{"compound": "LaBiWO6", "space_group": "Pc", "method": "HSE", "calculated energy band gap [eV]": 3.20}
{"compound": "Cs2TiWN4", "space_group": "I-4", "method": "HSE", "calculated energy band gap [eV]": 2.48}
{"compound": "potassium lanthanum oxide (KLaO2)", "space_group": "R-3m, #166", "method": "BLYP", "calculated energy band gap [eV]": 3.90}
{"compound": "half-Heusler LiAlSi", "system": "pressure: 7.5 GPa", "method": "HSE", "calculated energy band gap [eV]": 0.53}
{"compound": "Bi2 Cl1 O4 Y1", "space_group": "P4/mmm, #123", "method": "HSE06@PBE", "calculated energy band gap [eV]": 2.38, "experiment": "band gap = 2.5 eV (powder, diffuse reflectance)"}
{"compound": "W2MoS6", "system": "sheet", "method": "GGA-PBEsol", "calculated energy band gap [eV]": 1.85}
{"compound": "chalcopyrite LiAlTe2", "system": "lattice parameters set to LiGaTe2 values", "method": "HSE06@PBE", "calculated energy band gap [eV]": 2.97}
{"compound": "Cd(NH3)2I2", "space_group": "Imma", "method": "r2SCAN+rVV10", "calculated energy band gap [eV]": 3.34}
{"compound": "Nb3 O12 Rb4 Sb1", "space_group": "R-3m, #166", "method": "G0W0 with spin-orbit coupling", "calculated energy band gap [eV]": 3.45}
{"compound": "lithium iodide (LiI)", "space_group": "P63mc, #186", "method": "HSE", "calculated energy band gap [eV]": 5.47, "experiment": "LiI (P63mc): optical gap = 6.12 eV (film, exciton spectrum)"}
{"compound": "NbTiMo2 intermetallic", "space_group": "Cmmm, #65", "method": "revTPSS", "calculated energy band gap [eV]": 0.00}
{"compound": "Ba8Mn13Pd3O40", "space_group": "P2/m", "method": "r2SCAN+U", "calculated energy band gap [eV]": 1.56}
{"compound": "P2 S6 Sn2", "space_group": "R-3, #148", "method": "G0W0 with spin-orbit coupling", "calculated energy band gap [eV]": 2.37}
{"compound": "scandium yttrium nitride (ScYN2)", "space_group": "P4/nmm, #129", "method": "SCAN", "calculated energy band gap [eV]": 0.46}
{"compound": "indium gallium antimonide (InGa3Sb4)", "space_group": "P-43m, #215", "method": "r2SCANh", "calculated energy band gap [eV]": 0.68, "experiment": "Ga0.75In0.25Sb (alloy, F-43m): band gap = 0.5 eV (polycrystal, 300 K, electrical and optical)"}
{"compound": "HfZr2NbAl3 intermetallic", "space_group": "P-6m2, #187", "method": "r²SCAN", "calculated energy band gap [eV]": 0.00}
{"compound": "Ba3SbI3", "space_group": "I4132", "method": "r2SCAN+rVV10", "calculated energy band gap [eV]": 1.54}
{"compound": "Au2 Br6 Cl1 Rb1", "space_group": "P-1, #2", "method": "HSE", "calculated energy band gap [eV]": 1.64}
{"compound": "rubidium ytterbium iodide (RbYbI3)", "space_group": "Pnma, #62", "method": "HSE", "calculated energy band gap [eV]": 3.13}
{"compound": "I2 Te1 Y2", "space_group": "P-3m1, #164", "method": "r2SCAN+rVV10", "calculated energy band gap [eV]": 0.00}
{"compound": "K2Be2O3", "space_group": "R-3m", "method": "HSE", "calculated energy band gap [eV]": 3.82}
{"compound": "Na2AsF5", "space_group": "P-1", "method": "r²SCAN", "calculated energy band gap [eV]": 5.51}
{"compound": "Al1 B1 P2", "space_group": "P-4m2, #115", "method": "HSE", "calculated energy band gap [eV]": 1.40}
{"compound": "NaZn4Bi3", "space_group": "R-3m", "method": "GGA-PBE", "calculated energy band gap [eV]": 0.00}